DFT results

Task: estimate the DFT-r2SCAN result for Mn₃RhIr₁₂ [P4/mmm].
Answer: stiffness coefficient c11 479 GPa, stiffness coefficient c12 220 GPa, stiffness coefficient c13 210 GPa, stiffness coefficient c33 468 GPa, stiffness coefficient c44 221 GPa and stiffness coefficient c66 233 GPa

Task: estimate the DFT-PBEsol result for Ag₂CdGeTe₄ [I4̄2m].
Answer: frequency of the lowest Γ-point optical mode (negative values denote imaginary frequencies) 27.23 cm^-1, lattice thermal conductivity at 300 K, averaged over x, y and z 1.330 W/m-K, κ_lat ⊥ c at 300 K 1.393 W/m-K, c-axis phonon thermal conductivity κph at T = 300 K 1.206 W/m-K and direction-averaged lattice contribution to the thermal conductivity at 300 K with every element isotopically pure 1.341 W/m-K

Q: What does DFT-r2SCAN give for NbVMn₂ [P4/mmm]?
A: The plasma frequency ωp is 5.45 eV, the rms Fermi velocity ⟨v_F²⟩^(1/2) is 4.69 ×10⁵ m/s, the electrical resistivity times electron MFP is 8.41 ×10⁻¹⁶ Ω m², the minimum plasma frequency is 5.26 eV, the largest intraband plasma frequency is 5.53 eV and the ρ0λ along the best axis is 8.05 ×10⁻¹⁶ Ω m².

Task: estimate the DFT-HSE06 result for C₆H₈CoO₄ [C2/c].
Answer: calculated energy band gap 4.34 eV

Task: estimate the DFT-r2SCAN result for K₂Zn₂Si₈O₁₉ [C2].
Answer: electron effective mass 0.55 m0

Q: What does r2SCAN+U and HSE06 give for MnCrSb₂O₈ [Cmmm]?
A: The εs is 10.6.

Task: estimate the DFT-r2SCAN result for BiSb₃Nb₄O₁₆ [P1].
Answer: frequency of the lowest Γ-point optical mode (negative values denote imaginary frequencies) 58.74 cm^-1, average electronic part of the relative permittivity 5.353 and long-wavelength index of refraction (isotropic average) 2.314

Task: estimate the r2SCAN+U+rVV10 result for Fe7Sb10O18Br8 [P-1].
Answer: Curie–Weiss temperature -6.0 K

Q: What does r2SCAN with HSE06 band edges give for interstitial H in Cd2SnGeP4 [I-4] (in the growth that favours it most) (remark: further charges may be stable)?
A: The formation energy with the Fermi level at midgap is 1.25 eV.

Task: estimate the DFT-r2SCAN result for CaCo4Si6 [I-42m].
Answer: imaginary part of the interband dielectric function at 0.5 eV 31, imaginary part of the interband dielectric function at 0.75 eV 15, imaginary part of the interband dielectric function at 1 eV 5.7, imaginary part of the interband dielectric function at 1.25 eV 5.5, imaginary part of the interband dielectric function at 1.5 eV 9.5 and imaginary part of the interband dielectric function at 2 eV 16

Task: estimate the r2SCAN+rVV10 with HSE06 band edges result for Fm-3m NaCl(100) on Pmc21 AlInN2(100) [wurtzite (11-20)].
Answer: hole barrier from NaCl into AlInN₂ -3.15 eV and electron barrier from AlInN₂ into NaCl 1.02 eV

Measurements on AgSbO3 (Fd-3m) find an optical gap of 2.3 eV (at room temperature, by spectroscopic ellipsometry, on a polished pressed pellet).
Q: What does DFT-HSE06 give for silver metaantimonate [Fd3̄m]?
A: The calculated energy band gap is 2.11 eV.